Task: estimate the r2SCAN + spin-orbit coupling result for AuYSe₂ in Pmn2₁.
Answer: spin splitting of the valence band 3 meV, magnitude of the conduction-band spin splitting 12 meV and k-linear conduction-band spin-splitting coefficient 0.38 eV Å

Q: What does r2SCAN and r2SCAN+rVV10 give for CuLaBaTeS₂ in Cmcm?
A: The low-frequency dielectric constant is 13.

Q: What does PBEsol give for Ho₂CN₂O₂ in P3̄m1 (under 10 GPa pressure)?
A: The mean atomic volume is 13 Å^3/atom.

Q: What does r²SCAN give for Cu₄BaN₂ in P1̄?
A: The ΔHf is -0.2 eV atom⁻¹.

Task: estimate the PET-OMat-S (machine-learned potential) result for NiCeSi in P6₃/mmc (remark: without LO-TO splitting).
Answer: highest optical phonon frequency at Γ 323 cm⁻¹

Q: What does r²SCAN give for glassy Ni₃₄Zr₂₅Ti₂₄P₁₇ (remark: a learned potential made the glass)?
A: The specific heat capacity in the harmonic approximation at 500 K is 0.406 J g⁻¹ K⁻¹ and the specific heat capacity in the harmonic approximation at 600 K is 0.410 J g⁻¹ K⁻¹.

Q: What does SevenNet-0 (machine-learned potential) give for PbHgCu₂S₄ in I4̄2m (under 2 GPa pressure)?
A: The frequency of the lowest Γ-point optical mode (negative values denote imaginary frequencies) is 35.09 cm⁻¹.

Q: What does r²SCAN give for NaLaRhH5 in P4/nmm?
A: The NN Rh–H separation is 1.67 Å, the NN La–H separation is 2.58 Å and the NN Na–H separation is 2.62 Å.

Q: What does r²SCAN give for AuRhFe₂ in P4/mmm?
A: The bulk resistivity times mean free path along the axis where the product is largest is 9.35 ×10⁻¹⁶ Ω m² and the transport spin polarization is 36 %.

Task: estimate the r²SCAN result for GaIn₂AsSb₂ in P3m1.
Answer: lattice constant a 4.432 Å, unit-cell parameter c 21.76 Å, calculated density 5.543 g/cm^3, ⟨dNN⟩ 2.679 Å, shortest In nearest-neighbour distance 2.637 Å and first-shell In bond distance (max.) 2.847 Å

Task: estimate the r²SCAN result for ordered In₀.₃₇₅Ga₀.₆₂₅As₀.₈₇₅Sb₀.₁₂₅ in Pm.
Answer: mean atomic volume 26 Å^3/atom

Task: estimate the r2SCAN shifted to the HSE06 gap + spin-orbit coupling result for Tl₂B₁₂H₁₂ (thallium dodecahydro-closo-dodecaborate) in Fm3̄.
Answer: direct absorption edge (α = 10 μm⁻¹) 5.16 eV, α at 589 nm (direct transitions only) 0.00 per μm and ideal solar cell efficiency for a 0.5 μm thick absorber with direct absorption only 0.0 %

Q: What does r²SCAN give for Sc4Hf3NbN8 in R-3m?
A: The Re(ε) at 633 nm is -7.4 and the ε2 at 633 nm is 2.5.

Task: estimate the GW (G₀W₀@r2SCAN) result for Ca₃N₂ (calcium nitride) in P6₃/mmc.
Answer: energy at which optical absorption first reaches 10 per micrometre 2.854 eV, optical reflectivity at a wavelength of 589 nm 18.51 %, refractive index at a wavelength of 589 nm 2.510, extinction coefficient at 589 nm 0.001, refractive index at a wavelength of 193 nm 1.630 and extinction coefficient at 193 nm 0.834

Q: What does r²SCAN give for Ni₂SrSi in Pmmn?
A: The average Sr Bader charge is 1.34 e, the average Ni Bader charge is -0.60 e and the average Si Bader charge is -0.14 e.

Task: estimate the r²SCAN result for Ga₂In₄Sr₃ in C2/m.
Answer: optical absorption per unit volume of a small spherical particle in water between 400 and 700 nm 14 μm²/μm³ and optical absorption per unit volume of a small spherical particle in water between 700 and 1350 nm 4.4 μm²/μm³

Q: What does rev-vdW-DF2 give for CuClI in P1̄ (+1.5% strain applied along the [100] axis)?
A: The mean atomic volume is 26 Å^3/atom.

Q: What does HSE06 + spin-orbit coupling give for electrons in the conduction band of AlCsSiO₄ in Pna2₁?
A: The maximum power factor per unit relaxation time (PF/τ) at 300 K is 2.7 ×10¹⁰ W/(m K² s), the maximum power factor per unit relaxation time (PF/τ) at 600 K is 7.5 ×10¹⁰ W/(m K² s) and the maximum power factor per unit relaxation time (PF/τ) at 900 K is 14 ×10¹⁰ W/(m K² s).

Task: estimate the r2SCAN+rVV10 result for full-Heusler AuBa₂Sb.
Answer: B/G 1.89, vl 2.96 km s⁻¹, transverse wave speed cT 1.65 km s⁻¹, average speed of sound 1.84 km s⁻¹, Debye temperature 168 K and glass limit of κ_lat 0.33 W m-1 K-1

Q: What does r2SCAN with HSE06 band edges give for interstitial C in Al4SiC4 in P63mc (in the growth that favours it most) (remark: further charges may be stable)?
A: The defect formation energy ΔHD,q (q = +4, EF = EV) is 1.22 eV, the defect formation energy ΔHD,q (q = +3, EF = EV) is 1.67 eV, the defect formation energy ΔHD,q (q = +2, EF = EV) is 2.15 eV, the defect formation energy ΔHD,q (q = +1, EF = EV) is 2.56 eV, the defect formation energy ΔHD,q (q = 0, EF = EV) is 3.67 eV and the defect formation energy ΔHD,q (q = -1, EF = EV) is 5.04 eV.

Task: estimate the r2SCAN+U result for Co₅Cu₃Sr₇BaO₂₄ in Cm.
Answer: Ba-5d N(EF) per eV per Ba atom 0.025, Sr-4d N(EF) per eV per Sr atom 0.028, Cu-3d N(EF) per eV per Cu atom 0.42, Co-3d N(EF) per eV per Co atom 0.27 and O-2p N(EF) per eV per O atom 0.63

Task: estimate the r2SCAN+rVV10 result for Sm₄O₄Se₃ in Amm2.
Answer: mean atomic volume 19 Å^3/atom
When Sm4O4Se3 (Amm2) is measured, the volume is 19.02 Å³/atom (293 K, diffraction).

Q: What does HSE06 give for an O interstitial next to an O interstitial (Oᵢ–Oᵢ) in beta-silicon nitride (remark: O_i–O_i can rearrange into a lower defect)?
A: The metastable (3-/2-) defect level above the top of the valence band is 5.09 eV and the metastable (3-/2-) defect level below the bottom of the conduction band is 0.68 eV.

Q: What does r²SCAN give for AuLaBaSi₃ in Fmmm?
A: The Ba 5p PDOS per atom integrated over occupied states is 6.0, the occupied Ba 5p band centre relative to EF is -13.53 eV, the La 5d PDOS per atom integrated over occupied states is 2.2, the occupied La 5d band centre relative to EF is -2.29 eV, the La 4f PDOS per atom integrated over occupied states is 0.1 and the occupied La 4f band centre relative to EF is -1.92 eV.

Q: What does r2SCAN+D4 give for ZnSrOTe in P6₃mc?
A: The theoretical Eg is 2.5 eV.

Task: estimate the r²SCAN result for InAu₅Ba in R3̄m.
Answer: DOS at EF with SOC 0.31 per eV per atom

Q: What does r²SCAN give for TaZr₂MgN₄ in P2/m?
A: The average Mg Bader charge is 1.73 e, the average Zr Bader charge is 2.02 e, the average Ta Bader charge is 2.16 e and the average N Bader charge is -1.98 e.

Task: estimate the HSE06 + spin-orbit coupling result for mobile holes (h⁺) in As₂Se₂S in R3̄m.
Answer: S at carrier concentration 1e+18 cm⁻³ and T = 300 K 511 uV/K, S at carrier concentration 1e+19 cm⁻³ and T = 300 K 325 uV/K, S at carrier concentration 1e+20 cm⁻³ and T = 300 K 178 uV/K and S at carrier concentration 1e+21 cm⁻³ and T = 300 K 56 uV/K

Task: estimate the r²SCAN result for NbMnRuSn in F-43m.
Answer: optical reflectivity R at 450 nm 52 %, optical reflectivity R at 550 nm 51 %, optical reflectivity R at 633 nm 50 % and optical reflectivity R at 650 nm 50 %

Q: What does r2SCAN+D3(BJ) give for ordered TiS₁.₅Se₀.₅ in P3̄m1 (at the lattice parameters of Hf₂S₃Se)?
A: The frequency of the lowest Γ-point optical mode (negative values denote imaginary frequencies) is -113.0 cm⁻¹.

Task: estimate the PBEsol result for calcite-type gallium borate.
Answer: elastic stiffness c44 86.10 GPa, max. Γ phonon freq. (computed cell) 1232 cm⁻¹, Poisson's ratio from the Hill-averaged bulk and shear moduli 0.275, polycrystalline longitudinal sound velocity 8.355 km s⁻¹, isotropic aggregate VS 4.655 km s⁻¹ and θD from elastic constants 752.7 K

Q: What does r2SCAN+rVV10 give for InNaRbI₃ in P2₁/m?
A: The average Bader volume of Rb is 30.0 Å³, the average Bader volume of Na is 10.8 Å³, the average Bader volume of In is 31.8 Å³ and the average Bader volume of I is 57.2 Å³.